crystal; symmetry; case; theory; remark; result; experiment
ZnMgSeS; P3m1, No. 156; -; r2SCAN; -; calculated band gap 2.58 eV; -
cadmium germanium phosphide chalcopyrite; -; P-site vacancy, in the growth that favours it most; r2SCAN with HSE06 band edges; -; "formation energy with Fermi level at valence band top (charge +3) 1.51 eV; formation energy with Fermi level at valence band top (charge +2) 1.42 eV; formation energy with Fermi level at valence band top (charge +1) 1.23 eV; formation energy with Fermi level at valence band top (charge 0) 1.72 eV; formation energy with Fermi level at valence band top (charge -1) 2.43 eV; formation energy with Fermi level at valence band top (charge -2) 4.16 eV"; -
TlLi3; Fm-3m, No. 225; +0.5% biaxial strain in the (111) plane; PBEsol; -; volume 18.0 Å³ per atom; unstrained TlLi3 (Fm-3m): volume = 18.55 Å³/atom (diffraction)
rhombohedral boron carbide; R-3m, No. 166; -; r2SCAN shifted to the HSE06 gap; -; "refractive index at 589 nm (across c) 2.78; refractive index at 589 nm (along c) 3.13"; refractive index = 3.231 (trigonal, at 589 nm), refractive index = 3.19 (at 18500 nm)
InS (indium monosulfide); R3m, No. 160; at 300 K; r2SCAN+rVV10; -; "cubic forces at classical thermal displacements percent of harmonic 19; four phonon percent of heat carrying phonons scattering 14; tunnelling percent of conductivity 0.00"; -
Co3VSi5; I-4m2, No. 119; Pt replacing Co (next to 8 Si), 1 in 12; r2SCAN; -; "lattice constant a 3.780 Å; lattice constant c 16.37 Å; mean distance from the doped site to its 8 nearest neighbours 2.477 Å; change in volume per atom 1.932 %"; -
MnWV2; P4/mmm, No. 123; -; r2SCAN; -; volume 13.9 Å³ per atom; -
ferroelectric orthorhombic hafnium oxide; -; Sc replacing Hf next to Ta replacing Hf; HSE06; -; "metastable transition level above valence band (-2/-3) 5.48 eV; metastable transition level below conduction band (-2/-3) 0.61 eV"; -
NbCuS3; Pnma, No. 62; Cu-site vacancy; r2SCAN with HSE06 band edges; further charges may be stable; "transition level above valence band (+1/-1) 0.09 eV; transition level below conduction band (+1/-1) 0.92 eV"; -
ZnMg2Te3; Cc, No. 9; Te on the Zn site; r2SCAN+rVV10 with HSE06 band edges; -; "transition level above valence band (-1/-2) 1.80 eV; transition level below conduction band (-1/-2) 1.13 eV"; -
Zn8GaAl2; C2/m; -; r2SCAN; -; "electrons per atom (filled shells, Al 3p) 3.1; band centre from the Fermi level (filled shells, Al 3p) -4.37 eV"; -
IrRuCaP2; I-4m2, No. 119; -; r2SCAN; -; "mean Bader charge (Ca) 1.40 e; mean Bader charge (Ru) -0.14 e; mean Bader charge (Ir) -0.62 e; mean Bader charge (P) -0.32 e"; -
Eu2VO7C; P-1, No. 2; -; r2SCAN; -; "states at the Fermi level per eV per atom of its element (Eu 5d) 0.024; states at the Fermi level per eV per atom of its element (Eu 4f) 4.90; states at the Fermi level per eV per atom of its element (V 3d) 0.055; states at the Fermi level per eV per atom of its element (C 2p) 0.009; states at the Fermi level per eV per atom of its element (O 2p) 0.042"; -
GaCu2Se2S; Cc, No. 9; -; r2SCAN; -; "field gradient Vzz (Ga) -2.83 ×10²¹ V/m²; field gradient's asymmetry (Ga) 0.72; quadrupole coupling size (Ga) 11.7 MHz; highest NQR line (Ga) 6.34 MHz; field gradient Vzz (S) 5.51 ×10²¹ V/m²; field gradient's asymmetry (S) 0.17"; -
Cu3KRb4F12; I4/mmm, No. 139; -; r2SCAN shifted to the HSE06 gap; -; "refractive index at 589 nm (across c) 3.85; refractive index at 589 nm (along c) 1.74"; -
TlNa5F6; C2/m, No. 12; -; r2SCAN; -; formation energy -2.71 eV per atom; -
CuB2S4O16; P-1, No. 2; -; r2SCAN and HSE06; -; highest polar longitudinal frequency 1421 cm-1; -
Mn3Fe2TiP6O24; P1, No. 1; -; r2SCAN+U; -; "mean Bader basin volume (Mn) 7.4 Å³; mean Bader basin volume (Fe) 11.3 Å³; mean Bader basin volume (Ti) 6.7 Å³; mean Bader basin volume (P) 2.8 Å³; mean Bader basin volume (O) 15.0 Å³"; -
CuInW2O8; C2/c; -; r2SCAN; -; "electron Frohlich coupling 1.67; electron polaron binding 100 meV; electron polaron mass 2.5 m_e; hole Frohlich coupling 2.12; hole polaron binding 130 meV"; -
PbSi4C4Sn; P3m1, No. 156; on the lattice of GeSi4C4Sn; HSE06; -; lowest optical phonon at the zone centre (negative if imaginary) -62.72 cm⁻¹; -
La6As3P2Se; C2/m, No. 12; -; r2SCAN+rVV10; -; calculated band gap 0.00 eV; -
NaNO; P21/c; -; r2SCAN shifted to the HSE06 gap; -; "refractive index at 589 nm (at 35° from c) 1.52; refractive index at 589 nm (along b) 1.77; refractive index at 589 nm (at 26° from a) 1.78"; -
CsK3Ag2As2; Pm; -; r2SCAN+rVV10; -; electron effective mass 0.36 electron masses; -
Na3MnPu3S8; R-3m; -; r2SCAN; -; magnetic moment 1.20 μB per atom; -
CsBa2SnS4; Cmcm; -; r2SCAN+rVV10; -; "reflectance (450 nm) 15 %; reflectance (550 nm) 12 %; reflectance (633 nm) 11 %; reflectance (650 nm) 11 %"; -
L11 CuNi; -; -; r2SCAN+SOC; -; "orbital moments (spins along c, Ni) 0.042 μB; orbital moments (spins along a, Ni) 0.032 μB"; -
CeTcAsN; P4/nmm; -; r2SCAN; -; "absorption of a small sphere in water (400 to 700 nm) 13 μm²/μm³; absorption of a small sphere in water (700 to 1350 nm) 5.3 μm²/μm³"; -
anti-Ruddlesden-Popper Ca4P2O(001)/hexagonal BeO(10-10), fit 2; -; -; r2SCAN+rVV10; -; "work of separation 1.40 J/m²; shortest distance across 2.23 Å; interface dipole -0.877 eV"; -
Zn3MgSeTe3; R3m, No. 160; on the lattice of MgCd3SeTe3; PBEsol; -; "hole mass (harmonic mean over directions) 0.174 m_e; shear modulus (Hill average) 18.69 GPa; Young's modulus (Hill average) 43.87 GPa; elastic constant C11 51.00 GPa; elastic constant C12 10.19 GPa"; -
titanium dioxide(B); -; Ti-site vacancy, site 4i at 0.19 0 0.78; r2SCAN with HSE06 band edges; -; "unpaired electrons (charge +2) 0.00; unpaired electrons (charge +1) 1; unpaired electrons (charge 0) 2; unpaired electrons (charge -1) 1; unpaired electrons (charge -2) 0.00; unpaired electrons (charge -4) 0.00"; -
β-silicon nitride; -; Ge replacing Si next to Mg replacing Si; HSE06; "Ge_Si–Mg_Si(-4) has rearranged away from the named sites; some electrons of Ge_Si–Mg_Si(-4) may be the host's own; Ge_Si–Mg_Si(-4) may not be converged"; binding energy (positive if they attract) (Fermi level at the conduction band's bottom) -1.33 eV; -
MgMnGa2O6; R3; at 300 K; r2SCAN+U; -; "median free path (heat carriers) 76 nm; median speed (heat carriers) 4.3 km/s; median lifetime (heat carriers) 14 ps"; -